For zinc, the first ionization energy is 9.39 eV.

In the gas phase, helium has a first ionization energy of 24.59 eV as a free atom.